According to r2SCAN+rVV10, Ca(NH3)2Cl2 (Imma) has a gap slope with pressure of 106 meV/GPa, a calculated gap slope with log volume of -2.12 eV, a calculated least direct gap slope with log volume of -2.12 eV and a hydrostatic bulk modulus of 20.1 GPa.
At the DFT (r2SCAN) level, Al4TiO8 (C2/m) shows a gap slope with pressure of 12.4 meV/GPa, a calculated gap slope with log volume of -2.21 eV, a calculated least direct gap slope with log volume of -2.34 eV and a hydrostatic bulk modulus of 178 GPa.
At the r2SCAN+rVV10 level, α-PtO2 (P-3m1) shows a gap slope with pressure of -5.3 meV/GPa, a calculated gap slope with log volume of 0.30 eV, a calculated least direct gap slope with log volume of -0.53 eV and a hydrostatic bulk modulus of 56.3 GPa. Experimentally, PtO2 (Pa-3) has a bulk modulus of 314 GPa.
At the r2SCAN+U level, ZnMn3(P2O7)2 (P2_1/c) shows a gap slope with pressure of -4.8 meV/GPa, a calculated gap slope with log volume of 0.39 eV, a calculated least direct gap slope with log volume of 0.51 eV, a log moment slope with log volume of 0.04 and a hydrostatic bulk modulus of 81.6 GPa.
According to r2SCAN+U, NiSeO4 (C2/c) has a gap slope with pressure of 60.8 meV/GPa, a calculated gap slope with log volume of -1.42 eV, a calculated least direct gap slope with log volume of -2.10 eV, a log moment slope with log volume of 0.09 and a hydrostatic bulk modulus of 23.3 GPa.
At the DFT (r2SCAN) level, Tb3OsO7 (Cmcm) (remark: 4f levels left out; 4f moments left out) shows a gap slope with pressure of -12.9 meV/GPa, a calculated gap slope with log volume of 1.97 eV, a calculated least direct gap slope with log volume of 1.78 eV, a log moment slope with log volume of -0.12 and a hydrostatic bulk modulus of 153 GPa.
According to DFT (r2SCAN), TbCuB5O10 (Ibam) (remark: 4f levels left out; 4f moments left out) has a gap slope with pressure of -9.1 meV/GPa, a calculated gap slope with log volume of 1.00 eV, a calculated least direct gap slope with log volume of 1.01 eV, a log moment slope with log volume of 0.07 and a hydrostatic bulk modulus of 110 GPa.
At the DFT (r2SCAN) level, pyrochlore Nd2Ru2O7 (remark: 4f levels left out; 4f moments left out) shows a gap slope with pressure of -2.8 meV/GPa, a calculated gap slope with log volume of 0.56 eV, a calculated least direct gap slope with log volume of 0.10 eV, a log moment slope with log volume of 0.49 and a hydrostatic bulk modulus of 201 GPa.
According to r2SCAN+rVV10, Se2S (P1) has a gap slope with pressure of -244 meV/GPa, a calculated gap slope with log volume of 3.11 eV, a calculated least direct gap slope with log volume of 1.38 eV and a hydrostatic bulk modulus of 12.8 GPa.
According to DFT (r2SCAN), ZnTiN2 (I-42d) has a gap slope with pressure of -4.5 meV/GPa, a calculated gap slope with log volume of 0.78 eV, a calculated least direct gap slope with log volume of -0.01 eV and a hydrostatic bulk modulus of 172 GPa.
At the r2SCAN+rVV10 level, C6H4N10S2Zn (C2/c) shows a gap slope with pressure of 65.2 meV/GPa, a calculated gap slope with log volume of -0.77 eV, a calculated least direct gap slope with log volume of -0.30 eV and a hydrostatic bulk modulus of 11.8 GPa.
According to r2SCAN+rVV10, C6H17NO2P2 (P-1) has a gap slope with pressure of 117 meV/GPa, a calculated gap slope with log volume of -1.63 eV, a calculated least direct gap slope with log volume of -1.58 eV and a hydrostatic bulk modulus of 13.9 GPa.
According to r2SCAN+rVV10, C7H8ClCuN3O2 (P-1) has a gap slope with pressure of -7.9 meV/GPa, a calculated gap slope with log volume of 0.15 eV, a calculated least direct gap slope with log volume of 0.12 eV, a log moment slope with log volume of 0.06 and a hydrostatic bulk modulus of 18.4 GPa.
At the DFT (r2SCAN) level, ordered AgTe0.5S1.5 (Cc) shows a gap slope with pressure of -164 meV/GPa, a calculated gap slope with log volume of 4.27 eV, a calculated least direct gap slope with log volume of 4.27 eV and a hydrostatic bulk modulus of 26.0 GPa.
According to r2SCAN+rVV10, Cr(N2H5)2(SO4)2 (P-1) has a gap slope with pressure of 6.3 meV/GPa, a calculated gap slope with log volume of -0.28 eV, a calculated least direct gap slope with log volume of -0.38 eV, a log moment slope with log volume of 0.02 and a hydrostatic bulk modulus of 43.8 GPa.
According to DFT (r2SCAN), SrCu2F8 (I422) has a gap slope with pressure of -2.3 meV/GPa, a calculated gap slope with log volume of 0.07 eV, a calculated least direct gap slope with log volume of -0.09 eV and a hydrostatic bulk modulus of 31.4 GPa.
According to r2SCAN+rVV10, C7H15NaO7Te (P21) has a gap slope with pressure of -118 meV/GPa, a calculated gap slope with log volume of 2.29 eV, a calculated least direct gap slope with log volume of 1.63 eV and a hydrostatic bulk modulus of 19.4 GPa.
At the r2SCAN+U level, Sr2Mn2SnO8 (C2/m) shows a gap slope with pressure of 26.5 meV/GPa, a calculated gap slope with log volume of -3.30 eV, a calculated least direct gap slope with log volume of -3.49 eV, a log moment slope with log volume of 0.49 and a hydrostatic bulk modulus of 124 GPa.
According to r2SCAN+rVV10, Ba2OTe (P4/nmm) has a gap slope with pressure of -54.3 meV/GPa, a calculated gap slope with log volume of 2.20 eV, a calculated least direct gap slope with log volume of 2.20 eV and a hydrostatic bulk modulus of 40.4 GPa.
According to r2SCAN+rVV10, β-V2O5 has a gap slope with pressure of -11.5 meV/GPa, a calculated gap slope with log volume of 0.51 eV, a calculated least direct gap slope with log volume of -0.05 eV and a hydrostatic bulk modulus of 44.1 GPa. In experiments on V2O5 (Pmmn), the bulk modulus is 50 GPa.
At the r2SCAN+rVV10 level, Ba3Sr2As3 (P6_3/mcm) shows a gap slope with pressure of 46.8 meV/GPa, a calculated gap slope with log volume of -1.55 eV, a calculated least direct gap slope with log volume of -1.27 eV, a log moment slope with log volume of 0.01 and a hydrostatic bulk modulus of 33.1 GPa.
At the DFT (r2SCAN) level, In2SiF6 (P-3m1) shows a gap slope with pressure of -120 meV/GPa, a calculated gap slope with log volume of 2.60 eV, a calculated least direct gap slope with log volume of 0.46 eV and a hydrostatic bulk modulus of 21.7 GPa.
According to r2SCAN+rVV10, Ag6TaNbTe8 (P-4m2) has a gap slope with pressure of -20.4 meV/GPa, a calculated gap slope with log volume of 0.46 eV and a hydrostatic bulk modulus of 22.8 GPa.
According to DFT (r2SCAN), Ca2BiF (P4/nmm) has a gap slope with pressure of -37.7 meV/GPa, a calculated gap slope with log volume of 1.79 eV, a calculated least direct gap slope with log volume of 1.80 eV and a hydrostatic bulk modulus of 47.5 GPa.